Calculations on BiSBr (space group Pnma) (temperature: 300) with self-consistent phonons (a learned potential corrected by r²SCAN+rVV10, on DFT's structure as the potential relaxed it when warm) yield a static ω_min in the supercell (SCPH, r2SCAN-corrected ML potential, T = 300 K) of 16 1/cm, a static-limit frequency of the lowest-lying mode that doubles the unit cell, from SCPH at 300 K with a machine-learned potential corrected to the r2SCAN level of 16 1/cm, a static frequency of the lowest-lying zone-centre optic mode at 300 K by SCPH with an interatomic potential corrected to the r2SCAN level of 23 1/cm, an anharmonicity measure σ at 300 K from SCPH with an r2SCAN-corrected potential of 0.29, a vibrational free energy F_vib at T = 300 K (SCPH, r²SCAN-corrected ML potential) of -50.1 meV per atom and a vibrational entropy at 300 K from SCPH with an r2SCAN-corrected machine-learning potential of 126.3 J/(mol K). In experiments on it, the standard entropy is 133.9 J/(mol K) (298 K, from decomposition pressure functions).
Calculations on BaPb2F6 (space group Immm) (temperature: 300) with self-consistent phonons (a learned potential corrected by r²SCAN, on DFT's structure as the potential relaxed it when warm) yield a static ω_min in the supercell (SCPH, r2SCAN-corrected ML potential, T = 300 K) of 21 1/cm, a static-limit frequency of the lowest-lying mode that doubles the unit cell, from SCPH at 300 K with a machine-learned potential corrected to the r2SCAN level of 34 1/cm, a static frequency of the lowest-lying zone-centre optic mode at 300 K by SCPH with an interatomic potential corrected to the r2SCAN level of 44 1/cm, an anharmonicity measure σ at 300 K from SCPH with an r2SCAN-corrected potential of 0.40, a vibrational free energy F_vib at T = 300 K (SCPH, r²SCAN-corrected ML potential) of -27.6 meV per atom and a vibrational entropy at 300 K from SCPH with an r2SCAN-corrected machine-learning potential of 315.0 J/(mol K).